1. Ge2 Mo2 Nb1 Te5 in I-42m: r2SCAN+rVV10 volume per atom 21.6 Å³/atom
2. As2 Mg1 O6 in P-31m: DFT-r2SCAN volume per atom 10.0 Å³/atom
3. F19 O5 V6 in P1: r2SCAN+U+rVV10 volume per atom 12.3 Å³/atom
4. Cl2 Mn1 O6 Rb2 V2 in Iba2: r2SCAN+U volume per atom 19.3 Å³/atom
5. Br6 Li1 Na2 Sn1 in R3: r2SCAN+rVV10 volume per atom 29.1 Å³/atom
6. C3 Hf2 Nb2 in C2/m: DFT-r2SCAN volume per atom 13.4 Å³/atom
7. Cs3Rb3ZnCoO5 in Cm: r2SCAN+U volume per atom 23.8 Å³/atom
8. Mg1 S4 Zn3 in I-42m: DFT-r2SCAN volume per atom 20.3 Å³/atom
9. Ir2NiAg3 in C2/m: DFT-r2SCAN volume per atom 14.9 Å³/atom
10. Al1 As1 O6 V1 in P42nm: r2SCAN+U volume per atom 9.2 Å³/atom
11. Ga3 Ni2 V1 in P4/mmm: DFT-HSE06 volume per atom 12.6 Å³/atom
12. Co4 Fe1 Mn2 Ni5 in Pmm2, biaxial ε∥ = +3%, (001) plane: MACE-MPA-0 (machine-learned potential) volume per atom 11.6 Å³/atom
13. Ca1 K1 O6 Ta2 in Pmn21: DFT-r2SCAN volume per atom 12.5 Å³/atom
14. I6 K1 Na2 Sc1 in R3: r2SCAN+rVV10 volume per atom 38.7 Å³/atom
15. Zr4PtAu3 in Cm: DFT-r2SCAN volume per atom 20.1 Å³/atom
16. ThAu in Cmcm: DFT-r2SCAN volume per atom 26.4 Å³/atom
17. CaCuZn2 in R3m: DFT-r2SCAN volume per atom 19.7 Å³/atom
18. D019 Co3Mo in P63/mmc: PET-OMat-S (machine-learned potential) volume per atom 11.4 Å³/atom [experimental value: volume 11.69 Å³/atom (diffraction)]
19. KPCl6 in F-43m: r2SCAN+rVV10 volume per atom 26.4 Å³/atom
20. Cr1 Mo1 Ni8 in P4/m: r2SCAN+rVV10 volume per atom 10.8 Å³/atom
21. Ag1 Pd1 Zr1 in P63/mmc: DFT-r2SCAN volume per atom 18.1 Å³/atom
22. As1 Sr3 in R-3m: r2SCAN+rVV10 volume per atom 47.7 Å³/atom
23. HfTiMo2O10 in P-1, +2.4% uniaxial strain along [001]: SevenNet-l3i5 (machine-learned potential) volume per atom 16.7 Å³/atom
24. Ba1 H6 Mg2 in P4/mmm: LAK volume per atom 14.0 Å³/atom